{"compound": "CoCr2P3", "space_group": "Pnma", "method": "r²SCAN", "D_calc [g/cm^3]": 5.65, "energy relative to competing phases [meV per atom]": 51, "atomization energy per atom [eV/atom]": 4.15, "N(E_F) [per eV per atom]": 0.46}
{"compound": "TiNpSrO6", "space_group": "P-31c", "method": "r²SCAN", "valence-band separation E_v1 − E_v2 within the VBM spin channel [eV]": 0.00, "depth of the opposite-spin valence-band top below the VBM [eV]": 0.74}
{"compound": "I4/mmm TiAl3(001) on F-43m InP(100)", "method": "r²SCAN+rVV10", "shortest interatomic distance across the interface [Å]": 2.43}
{"compound": "Sc3Ge2S", "space_group": "Immm", "method": "r²SCAN", "EPC constant λ": 0.33, "percentage of the electron-phonon coupling constant λ from the three lowest branches [%]": 32, "superconducting transition temperature [K]": 0.00, "anisotropic superconducting transition temperature [K]": 0.00, "electronic heat capacity coefficient renormalised by electron-phonon coupling [mJ/(K² mol of formula units)]": 7.5, "total DOS at the Fermi level (both spins) [per eV per atom]": 0.40}
{"compound": "Fe2Nd2O3Se2", "space_group": "I4/mmm", "method": "r²SCAN", "number of electrons in occupied 4p states per Se atom": 4.9, "normalized first moment of the occupied Se 4p projected density of states about the VBM [eV]": -3.17}
{"compound": "Ga3InAs2SbP", "space_group": "Pm", "method": "LDA", "volume [Å^3/atom]": 24.3}
{"compound": "Ge7Si9", "space_group": "Pm", "system": "holes", "method": "HSE06 + SOC", "maximum PF/τ at 300 K [×10¹⁰ W/(m K² s)]": 8.3, "maximum PF/τ at 600 K [×10¹⁰ W/(m K² s)]": 27, "maximum PF/τ at 900 K [×10¹⁰ W/(m K² s)]": 48}
{"compound": "PdGeSe4", "space_group": "P2/m", "system": "sheet, 2-layer", "method": "LDA", "E_vac − E_CBM [eV]": 5.49}
{"compound": "AlYBaS4", "space_group": "P2_1/m", "method": "r²SCAN+rVV10", "remark": "elastically unstable", "C46 [GPa]": -7.1}
{"compound": "Ti4Sr3BaO12", "space_group": "P4/mmm", "system": "holes", "method": "r²SCAN + SOC", "Seebeck coefficient at 600 K and a carrier concentration of 1e+18 cm⁻³ [μV K⁻¹]": 800, "Seebeck coefficient at 600 K and a carrier concentration of 1e+19 cm⁻³ [μV K⁻¹]": 602, "Seebeck coefficient at 600 K and a carrier concentration of 1e+20 cm⁻³ [μV K⁻¹]": 404, "Seebeck coefficient at 600 K and a carrier concentration of 1e+21 cm⁻³ [μV K⁻¹]": 211}
{"compound": "Pt2TiS5Se", "space_group": "P3m1", "system": "indium replacing platinum (site 2 of 2), 12.5% In-doped", "method": "r²SCAN+D3(BJ)", "theoretical HOMO-LUMO gap [eV]": 0.000}
{"compound": "Pb0.486Ba0.514Te", "space_group": "Fm-3m", "system": "random alloy", "method": "r²SCAN+rVV10", "volume [Å^3/atom]": 38.8}
{"compound": "Zn5CuSr2", "space_group": "Cmcm", "method": "r²SCAN", "ω_p [eV]": 3.66, "v_F,rms [×10⁵ m/s]": 4.71, "bulk resistivity × electron mean free path [×10⁻¹⁶ Ω m²]": 19.0, "smallest intraband plasma frequency [eV]": 3.10, "highest plasma frequency ω_p in any direction [eV]": 3.92, "ρ_0λ along the best axis [×10⁻¹⁶ Ω m²]": 16.7}
{"compound": "TaIr", "space_group": "P4/mmm", "system": "(110) surface, 8.1 Å film", "method": "LDA", "work function [eV]": 4.46}
{"compound": "C9H21ClF3N3Si", "space_group": "R3c", "method": "r²SCAN+rVV10", "ΔE_f [eV/atom]": -0.54}
{"compound": "GaYLiPN4", "space_group": "I-4", "method": "an estimate of Ce³⁺'s light (PBEsol ΔSCF and a learned potential's force constants, scaled to measurement)", "predicted energy of the 5d–4f luminescence of Ce³⁺ [eV]": 2.71}